hexagonal BaZn(BO3)F (P-6, no. 174), Si incorporated on the B sublattice by r²SCAN with HSE06 band edges → emission bandwidth at 300 K for hole capture by a center of charge 0 0.87 eV
CdSiP2 (I-42d), holes by PBEsol on HSE06 bands with spin–orbit coupling (remark: The power factor isn't converged with the carriers' mesh of wavevectors) → a-axis drift mobility (300 K) 270 cm²/(V s), μ_drift (∥ c, 300 K) 480 cm²/(V s)
orthorhombic lanthanum niobium oxide La3NbO7 (Cmcm, no. 63), missing O atom, Wyckoff position 16h (0.12, 0.31, 0.53) by r²SCAN with HSE06 band edges (remark: further charges may be stable; The perfect crystal gains by a distortion that a defect or a carrier set off in another calculation, so it is probably unstable at 0 K, and these numbers are for the undistorted form) → number of unpaired electrons in the +2 charge state 0.00, number of unpaired electrons in the +1 charge state 1
orthorhombic K2MgSiO4 (Pca2_1, no. 29), ion: Mn2+ by a hybrid's calculation of manganese's light (HSE06 ΔSCF on r²SCAN+U's structure, scaled to measurement) → Mn²⁺ photoluminescence (PL) energy 2.28 eV
TaO(AsO4) (C2) by r²SCAN → formation energy from the elements -2.20 eV per atom
LaRhSbO (P4/nmm) by r²SCAN → main component Vzz of the EFG tensor at Sb -6.56 ×10²¹ V/m², EFG asymmetry parameter η at the Sb site 0.00, abs(CQ) for Sb 86.2 MHz, highest ν_NQR(Sb) 25.9 MHz, main component Vzz of the EFG tensor at O 0.60 ×10²¹ V/m², EFG asymmetry parameter η at the O site 0.00
gallium nitride GaN, interstitial N next to Al incorporated on the Ga sublattice by HSE06 (remark: shallow levels aren't counted) → max. stable charge state 3 e, lowest stable charge state q_min -1 e
cubic CaPd7 intermetallic (Fm-3m, no. 225) by HSE06 → formation energy from the elements -0.35 eV per atom
hexagonal barium titanium selenide BaTiSe3 (P6_3/mmc, no. 194) by r²SCAN with spin–orbit coupling (remark: The undoped crystal's own electrons and holes change the coefficient by 10 μV/K or more up to 10²¹ per cm³ at 300 K, up to 10²¹ at 600 K and up to 10²¹ at 900 K, and the second set's often at heavier doping and lower temperature too. Those values, of which some even have their sign reversed, hang on the overlap, and on giving electrons and holes the same relaxation time. r2SCAN can close a real gap. HSE06 gives these bands no gap) → Seebeck coefficient at zero doping and T = 300 K -28 μV/K, Seebeck coefficient at zero doping and T = 600 K -13 μV/K, Seebeck coefficient at zero doping and T = 900 K 13 μV/K
rhombohedral KLaTeS (R3m, no. 160) by r²SCAN+rVV10 → valence-band hole effective mass within the ab plane 0.75 mₑ, hole effective mass along the c axis 4.6 mₑ
K2GeTe5 (I4/mcm) by r²SCAN+rVV10 → centroid of the occupied Te 5s PDOS (E_VBM = 0) -10.88 eV, occupation n_5p per Te atom 4.4, centroid of the occupied Te 5p PDOS (E_VBM = 0) -2.41 eV
orthorhombic SrCoGa4 intermetallic (Pmma, no. 51), (101) surface, outermost layer Ga, subsurface Sr by r²SCAN → electron work function 3.67 eV